Calculated properties

formula & space group & case & experiment & functional & remark & result \\
\hline
ordered Mg$_{0.375}$Zn$_{0.625}$O & R3m & neutral oxygen monovacancy (V$_{O}$) (site 3 of 8), cell size N$_{atoms}$ = 48 & - & r²SCAN0 & doubtful & calculated width of the largest electronic gap close to E$_{F}$ 1.663 eV \\
AgI$_{5}$Na$_{4}$ & R-3m & substitutional lithium on the sodium site (Li$_{Na}$) (site 1 of 2), 1-in-16 replacement & - & WC & - & calculated width of the largest electronic gap close to E$_{F}$ 2.571 eV; calculated energy gap between occupied and unoccupied states 2.571 eV \\
CdHgSSe & Pmn21 & neutral Hg-on-Cd antisite, 32-atom cell & - & r²SCAN+D3(BJ)-ATM & - & calculated width of the largest electronic gap close to E$_{F}$ 0.279 eV; calculated energy gap between occupied and unoccupied states 0.279 eV \\
ordered MoS$_{1.5}$Se$_{0.5}$ & R3m & - & MoS1.5Se0.5 (alloy, P63/mmc): optical gap 1.79 eV (1 layer, photoluminescence) & HSEsol & - & calculated width of the largest electronic gap close to E$_{F}$ 0.602 eV; calculated energy gap between occupied and unoccupied states 0.602 eV \\
ordered inverse spinel zinc orthotitanate & - & - & Zn2TiO4 (cubic inverse spinel, Fd-3m): optical gap 3.56 eV (direct Tauc plot, phase assigned within multiphase powder, diffuse reflectance Tauc plot) & rev-vdW-DF2+U & - & calculated width of the largest electronic gap close to E$_{F}$ 3.185 eV; calculated energy gap between occupied and unoccupied states 3.185 eV \\
Hf$_{2}$SSe$_{5}$Sn & P3m1 & neutral selenium monovacancy (V$_{Se}$) (site 3 of 5), cell size N$_{atoms}$ = 36 & - & TASK & - & calculated width of the largest electronic gap close to E$_{F}$ 0.812 eV; calculated energy gap between occupied and unoccupied states 0.812 eV \\
InSb (indium antimonide) & - & substitutional selenium on the indium site (Se$_{In}$), 1-in-16 replacement & undoped InSb (sphalerite, F-43m): band gap 0.17 eV (300 K, direct) & LDA & - & calculated width of the largest electronic gap close to E$_{F}$ 0.272 eV; calculated energy gap between occupied and unoccupied states 0.000 eV \\
SrWO$_{4}$ (strontium tungstate) & C2/c & - & - & HSE06 & - & calculated width of the largest electronic gap close to E$_{F}$ 5.950 eV; calculated energy gap between occupied and unoccupied states 5.950 eV \\
AgInSe$_{3}$Zn & Cm & substitutional mercury on the indium site (Hg$_{In}$), 1-in-6 replacement & - & HSE06 & - & calculated width of the largest electronic gap close to E$_{F}$ 0.854 eV; calculated energy gap between occupied and unoccupied states 0.000 eV \\
B1 lead telluride & - & substitutional ruthenium on the lead site (Ru$_{Pb}$), 1-in-16 replacement & undoped PbTe (rock-salt, Fm-3m): band gap 0.3 eV & HSE06 & - & calculated width of the largest electronic gap close to E$_{F}$ 1.089 eV; calculated energy gap between occupied and unoccupied states 1.089 eV \\
ordered Ba$_{0.5}$Sr$_{0.25}$Ca$_{0.25}$S & P2/m & - & - & HSE06 & - & calculated width of the largest electronic gap close to E$_{F}$ 3.117 eV; calculated energy gap between occupied and unoccupied states 3.117 eV \\
ordered In$_{0.25}$Ga$_{0.375}$Al$_{0.375}$N & R3m & substitutional cadmium on the aluminum site (Cd$_{Al}$) (site 1 of 3), 11.1% Cd substitution & - & r²SCAN-L & - & calculated width of the largest electronic gap close to E$_{F}$ 1.384 eV; calculated energy gap between occupied and unoccupied states 0.000 eV \\
CaZn2P2 & P-3m1 & Se substituting for P, 1 in 12 & - & optB88-vdW & - & calculated width of the largest electronic gap close to E$_{F}$ 0.886 eV; calculated energy gap between occupied and unoccupied states 0.000 eV \\
Cu2CdGeSe4 & Pmn21 & Te substituting for Se (site 3 of 3), 1 in 16 & undoped Cu2CdGeSe4 (wurtz-stannite, Pmn21): band gap 1.2 eV (300 K, direct) & HSE06 & doubtful & calculated width of the largest electronic gap close to E$_{F}$ 0.959 eV \\
trirutile zinc tantalate & - & substitutional ruthenium on the tantalum site (Ru$_{Ta}$), 1-in-8 replacement & undoped ZnTa2O6 (Pbcn): band gap 4.36 eV & HSE06 & - & calculated width of the largest electronic gap close to E$_{F}$ 2.517 eV; calculated energy gap between occupied and unoccupied states 2.517 eV; net spin magnetic moment per cell 3 μ_B; maximum local spin moment 1.849 μ_B \\
GeSb$_{2}$Te$_{4}$ (GST124) & R3m & substitutional hafnium on the antimony site (Hf$_{Sb}$) (site 2 of 2), 1-in-8 replacement & - & LDA & - & calculated width of the largest electronic gap close to E$_{F}$ 0.261 eV; calculated energy gap between occupied and unoccupied states 0.000 eV \\
CaIrO3-type magnesium metagermanate & - & substitutional iron on the germanium site (Fe$_{Ge}$), 1-in-6 replacement & undoped MgGeO3 (Pbca): optical gap 5.68 eV (polycrystal, 295 K, diffuse reflectance) & HSE06 & doubtful: the run may have ended in a false, metastable or unconverged electronic or spin state & calculated width of the largest electronic gap close to E$_{F}$ 2.704 eV; calculated energy gap between occupied and unoccupied states 2.704 eV; net spin magnetic moment per cell 2 μ_B; maximum local spin moment 2.047 μ_B \\
ordered Mg$_{0.125}$Zn$_{0.875}$O & Cm & neutral zinc monovacancy (V$_{Zn}$) (site 1 of 7), cell size N$_{atoms}$ = 32 & - & PBEsol & doubtful: the moment doesn't fit the electron count, so bands are partly filled on this k-mesh & calculated width of the largest electronic gap close to E$_{F}$ 1.088 eV; calculated energy gap between occupied and unoccupied states 0.000 eV \\
half-Heusler ZrNiGe & F-43m & - & - & LDA & - & calculated width of the largest electronic gap close to E$_{F}$ 0.695 eV; calculated energy gap between occupied and unoccupied states 0.695 eV \\
delafossite CuO$_{2}$Y & R-3m & - & CuO2Y (phase not stated): optical gap 3.5 eV & DD-r²SCANH & - & calculated width of the largest electronic gap close to E$_{F}$ 4.758 eV; calculated energy gap between occupied and unoccupied states 4.758 eV \\
ScBi3O6 & P21/c & neutral Bi vacancy (6-fold site), 40-atom cell & - & PBEsol & doubtful & calculated width of the largest electronic gap close to E$_{F}$ 0.851 eV \\
CsPS3 & Immm & neutral S vacancy (4-fold site), 40-atom cell & - & LDA & - & calculated width of the largest electronic gap close to E$_{F}$ 1.804 eV; calculated energy gap between occupied and unoccupied states 1.804 eV \\
LiO & P42/mnm & - & LiO (P63/mmc): optical gap 3.0 eV (powder, 295 K, UV/Vis diffuse reflectance) & DD-PBE0 & - & calculated width of the largest electronic gap close to E$_{F}$ 8.165 eV; calculated energy gap between occupied and unoccupied states 8.165 eV \\
La3NbO7 & C2221 & - & La3NbO7 (phase not stated): band gap 3.9 eV (powder) & r²SCAN0 & - & calculated width of the largest electronic gap close to E$_{F}$ 5.704 eV; calculated energy gap between occupied and unoccupied states 5.704 eV \\